Computed values

Q: What does DFT (r2SCAN) give for scrutinyite-type SnO2 ((001) biaxial strain, ε = +2.4%)?
A: The V/N is 12.2 A^3/atom.
As measured, unstrained SnO2 (P42/mnm) has a volume of 11.91 Å³/atom (diffraction).

Q: What does r2SCAN+SOC give for LiMgPdSn-type VFeCoAl?
A: The orbital magnetic moment of cobalt with spins along c is 0.040 Bohr magnetons and the orbital moment per Co atom (M ∥ a) is 0.037 Bohr magnetons.

Q: What does hybrid DFT (HSE06) give for Ca6VO8 (space group Fm-3m)?
A: The formation energy from the elements is -2.95 eV atom⁻¹.

Q: What does hybrid DFT (HSE06) give for a platinum interstitial in a-La18.18Si18.18O63.64 (remark: this method missed its lab check; a learned potential made the glass; often inside a band)?
A: The spread (1σ) across sites of the vertical defect level above Ev for charge +2 to +3 is 0.19 eV.

Q: What does DFT (r2SCAN) give for Hf11Ga10 (space group I4/mmm)?
A: The number of 5d electrons per hafnium atom in filled states is 3.0, the occupied Hf 5d band centre relative to EF is -1.96 eV, the number of 4s electrons per gallium atom in filled states is 1.0, the occupied Ga 4s band centre relative to EF is -6.79 eV, the number of 4p electrons per gallium atom in filled states is 2.4 and the occupied Ga 4p band centre relative to EF is -2.69 eV.

Q: What does hybrid DFT (HSE06) give for TiFeO3 (space group R3c) (remark: doubtful)?
A: The calculated electronic band gap is 2.26 eV.

Q: What does hybrid DFT (HSE06) give for CaAlSiN3 (space group P21)?
A: The high-frequency dielectric constant is 4.25, the refractive index n is 2.06, the birefringence is 0.037, the reflectance R (hν < Eg) is 0.120 and the optical polarizability is 8.70 Å³ per formula unit.

Q: What does r2SCAN+rVV10 give for C10H12N2O10Zn2 (space group P21/c)?
A: The nearest-neighbour H–O distance is 0.98 Å, the nearest-neighbour H–C distance is 1.08 Å, the nearest-neighbour C–O distance is 1.25 Å, the nearest-neighbour N–C distance is 1.34 Å and the nearest-neighbour Zn–O distance is 2.06 Å.

Q: What does r2SCAN with HSE06 band edges give for a magnesium atom occupying a copper lattice site in LaCuSe2 (space group P21/c) (under the most favorable growth conditions for the defect) (remark: further charges may be stable)?
A: The formation energy ΔEf with the Fermi level at the center of the bandgap is 1.08 eV.

Q: What does DFT (r2SCAN) give for MgCd4ZnS6 (space group P3m1)?
A: The formation energy from the elements is -0.98 eV atom⁻¹.

Q: What does r2SCAN shifted to the HSE06 gap give for MgMn2S4 (space group I41/amd)?
A: The n∞ is 2.94, the high-frequency dielectric constant is 8.65, the refractive index at 589 nm is 2.63, the birefringence in the long-wavelength limit is 0.259, the birefringence at a wavelength of 589 nm is 1.233 and the energy at which direct absorption first reaches 1 per micrometre is 1.20 eV.

Task: estimate the r2SCAN+rVV10 result for Tl2ZnSnS4 (space group I-42m).
Answer: nearest-neighbour Zn–S distance 2.39 Å, nearest-neighbour Sn–S distance 2.42 Å and dNN(Tl–Tl) 3.20 Å